Simulation summary

zvyagintsevite (PbPd3) by PET-MAD (a learned potential that was trained on r2SCAN), at its own relaxed structure and not DFT's => ΔE_f -0.32 eV per atom [observed: formation enthalpy -118 kJ/mol, or -0.307 eV per atom (by direct synthesis calorimetry)]
monoclinic Ag3CuP4Se4 (Pm) by r2SCAN-L (remark: doubtful: it includes the strain energy of another functional's geometry) => energy of mixing ΔE_mix (reference states: CuPSe and AgPSe, both in space group Pnma) 8.385 meV atom⁻¹
monoclinic AlN6Sc4Y (P2/m) by mBJ => calculated E_g^dir 1.139 eV
RbTlWBr6 (P-31c) by r2SCAN+U+rVV10 => tungsten site moment 1.42 μ_B
cubic Au3Bi4La3 (I-43d), electrons as charge carriers by r2SCAN with spin–orbit coupling (remark: The undoped crystal's own electrons and holes change the coefficient by 10 μV/K or more up to 10¹⁹ per cm³ at 600 K and up to 10²⁰ at 900 K, and the second set's often at heavier doping and lower temperature too. Those values hang on the gap, and on giving electrons and holes the same relaxation time. r2SCAN usually makes a gap too narrow. HSE06 gives these bands a gap of 0.49 eV) => 300 K Seebeck coefficient when doped to 1e+18 carriers per cubic centimeter -462 μV K⁻¹, 300 K Seebeck coefficient when doped to 1e+19 carriers per cubic centimeter -270 μV K⁻¹, 300 K Seebeck coefficient when doped to 1e+20 carriers per cubic centimeter -115 μV K⁻¹, 300 K Seebeck coefficient when doped to 1e+21 carriers per cubic centimeter -47 μV K⁻¹
orthorhombic zinc germanium dinitride (Pmc2_1), temperature: 300 by Boltzmann equation in r2SCAN => average lattice thermal conductivity at 300 K from the Boltzmann transport equation with r2SCAN 72.36 W/mK, lattice thermal conductivity along the least conductive direction at 300 K (r2SCAN) 59.7 W/mK, κ_L,max/κ_L,min at 300 K (r2SCAN, BTE) 1.41, mean phonon Γ/ω at 300 K (r2SCAN BTE) 0.59 %, fractional contribution of intermode tunnelling to κ_ph at T = 300 K from the phonon Boltzmann equation in r2SCAN 0.20 %
monoclinic AgCr2S4 (001) surface (C2/m), thickness t = 5.3 Å by DFT (PBEsol) => N(E) within ~0.2 eV of E_F 0.701 states/eV per atom, spin polarisation of the electronic states near the Fermi level -16.31 %
w-boron nitride (P6_3mc) by r2SCAN meta-GGA (remark: signs depend on the cell's orientation) => linear electro-optic coefficient r33 0.39 pm/V, linear electro-optic coefficient r13 -0.10 pm/V, linear electro-optic coefficient r51 -0.03 pm/V
hexagonal Ag3Ga3In (P6_3/mmc) by r2SCAN meta-GGA => average volume of silver atoms by Bader partitioning 19.7 Å³, average volume of indium atoms by Bader partitioning 21.3 Å³, average volume of gallium atoms by Bader partitioning 18.9 Å³
zinc-blende GaP (F-43m) by r2SCAN meta-GGA => incompressibility 88 GPa [observed: bulk modulus 89.3 GPa]
Fe2NiAl4 (I4/mmm) by r2SCAN meta-GGA => mean atoms-in-molecules (AIM) charge on Fe -2.07 e, mean atoms-in-molecules (AIM) charge on Ni -1.84 e, mean atoms-in-molecules (AIM) charge on Al 1.50 e
monoclinic Se4TaV (C2/m) by r2SCAN+rVV10 => logarithmic volume derivative of the magnetic moment 0.41, bulk modulus B 32.2 GPa